With r²SCAN, we obtain for Ti2NbSi2 (titanium niobium silicide) [P4/mbm] a theoretical density of 5.30 g/cc, an energy relative to competing phases of 21 meV atom⁻¹, an energy of cohesion of 5.82 eV atom⁻¹ and a Fermi-level density of states of 0.45 per eV per atom.
Calculations on WCoIrRh intermetallic [I-4m2] with PBEsol+DMFT yield a largest long-lived d-shell local moment in the paramagnetic state of 0.753 Bohr magnetons, a largest unscreened (instantaneous) d-shell local moment of 1.607 Bohr magnetons and a m*/m_band of 1.760.
With HSE, we obtain for the S 2p3/2 level in tetragonal silver gallium sulfide a core-level binding energy referenced to the VBM of 160.75 eV.
With r2SCAN+rVV10 with HSE06 band edges, we obtain for interstitial H (H_i) in I-copper tungsten sulfide (at the allowed chemical potentials that minimize its formation energy) an E_f(q = +1, EF = E_VBM) of 0.60 eV, an E_f(q = 0, EF = E_VBM) of 1.87 eV and an E_f(q = -1, EF = E_VBM) of 3.92 eV.
Calculations on MnCoGe4 (manganese cobalt germanide) [I4/m] with r2SCAN+DMFT at 600 K with a fixed double counting yield a percentage of magnetic-ion-derived states at the poorer edge of the DMFT gap Eg, reported as 0 if Eg is zero or set by a wide band of 0.00 % and a mean long-time local moment on manganese in dynamical mean-field theory of 2.63 Bohr magnetons.
With r²SCAN, we obtain for a neutral Ga vacancy defect (Vac_Ga) in Cr3GaN (chromium gallium nitride) [P-4m2] (gallium-rich environment) a defect formation enthalpy ΔHf of 1.7 eV.
With HSE, we obtain for Na2Li2Cd2Se3S [C2] a calculated energy gap of 2.0 eV.
With r2SCAN+DMFT at 600 K with a fixed double counting, we obtain for Ti4Tc3Pt intermetallic [Pmmm] a percentage of magnetic-ion-derived states at the poorer edge of the DMFT gap Eg, reported as 0 if Eg is zero or set by a wide band of 0.00 %.
With r²SCAN, we obtain for Y4Mg3Bi intermetallic [R-3m] an Y 4d PDOS at EF (states/eV/Y atom) of 1.06, a Bi 6s PDOS at EF (states/eV/Bi atom) of 0.049 and a Bi 6p PDOS at EF (states/eV/Bi atom) of 0.14.
Calculations on Rb2PdS2 (rubidium palladium sulfide) [Immm] with r2SCAN+rVV10 shifted to the HSE06 gap yield a n∞ of 2.25, an electronic contribution to the dielectric constant of 5.08, a RI at 589 nm of 2.42, an optical birefringence (λ → ∞) of 0.597, a birefringence value (Δn) at λ = 589 nm of 0.806 and an optical absorption edge at 1 μm⁻¹ (direct transitions only) of 2.92 eV.
With HSE, we obtain for CaMg2Bi2 intermetallic [P-3m1] an atomic volume of 30 Å³ per atom. When it is measured, the volume is 29.76 Å³/atom (diffraction).
Calculations on K2PuF6 (potassium plutonium fluoride) [Immm] with r2SCAN shifted to the HSE06 gap yield an optical absorption edge at 1 μm⁻¹ (direct transitions only) of 4.18 eV, a calculated E_onset − Eg of 0.54 eV, an optical absorption edge at 10 μm⁻¹ (direct transitions only) of 6.59 eV, a direct optical absorption coefficient α at λ = 589 nm of 0.00 per μm and an ideal solar cell efficiency for a 0.5 μm thick absorber with direct absorption only of 0.0 %.
Calculations on Y6MgIn3 intermetallic [P2_1/m] with r²SCAN yield an average Bader volume per Y atom of 21.7 Å³, an average Bader volume per Mg atom of 30.1 Å³ and an average Bader volume per In atom of 39.9 Å³.
Calculations on SnV2O6 (tin vanadium oxide) [C2/m] with G0W0@HSE06 yield a spin-conserving Eg^dir (G0W0/HSE06) of 2.40 eV, a CBM spin splitting ΔE_CBM (G₀W₀/HSE06) of 0.00 eV, a HSE06+G0W0 band gap of 2.36 eV and an energy separation between spin-up and spin-down valence band maxima from one-shot GW on HSE06 of 0.00 eV.
Calculations on Zr4GeSb7 [Pm] with r²SCAN yield an enthalpy of formation of -0.6 eV atom⁻¹.
Calculations on MgSc2Ru [P4/mmm] with GGA-PBEsol yield a B0 of 72 GPa.
Calculations on a film of NdSb(100) on InGaO3(10-12) with r2SCAN+rVV10 with HSE06 band edges (remark: this method failed a lab check: a barrier's change between two metals on one substrate; 4f levels left out) yield an n-type Schottky barrier height of -0.331 eV and a p-type Schottky barrier height of 3.63 eV.
Calculations on Cl replacing Zn (Cl_Zn) in ZnN6 (zinc nitride) [C2] (25% Cl substitution) with r²SCAN (remark: doubtful: a label or description may not fit the structure that was computed) yield an average bond length at the dopant site (4 nearest neighbors) of 2.351 Å.
Calculations on SmSnO [P4/nmm] (on the lattice of LuSnO) with GGA-PBEsol yield a mean nearest-neighbour distance of 2.486 Å and a Sm-site bond length averaged over the 4 nearest neighbours of 2.219 Å.
With r²SCAN, we obtain for PrCo4B (praseodymium cobalt boride) [P6/mmm] a Re εr at 633 nm wavelength of -2.3 and an imaginary part of the dielectric constant at a wavelength of 633 nm of 23.
With r2SCAN+U and HSE06, we obtain for Ca6MoO8 [I4/mmm] a wavenumber of the most intense infrared band of 299 cm-1, an integrated IR intensity (strongest peak) of 2344 km/mol, a sum of IR intensities of 10614 km/mol and a highest longitudinal-optic (LO) polar mode frequency of 619 cm-1.
With HSE, we obtain for He hopping between interstitial positions in CdTe (cadmium telluride) (neutral charge state) (remark: this method missed its lab check) a 3D migration barrier of 0.38 eV.
With r²SCAN, we obtain for KBaBiPoO6 [P2_1/m] a Ba 5d PDOS at EF (states/eV/Ba atom) of 0.002, a Bi 6s PDOS at EF (states/eV/Bi atom) of 0.18, a Bi 6p PDOS at EF (states/eV/Bi atom) of 0.032, a Po 6p PDOS at EF (states/eV/Po atom) of 0.018 and an O 2p PDOS at EF (states/eV/O atom) of 0.11.
Calculations on Ba2Ga3Al4Ge (barium gallium aluminum germanide) [P-4m2] ((001) in-plane biaxial strain of +1.5%) with HSE03 yield an atomic volume of 23 Å³ per atom.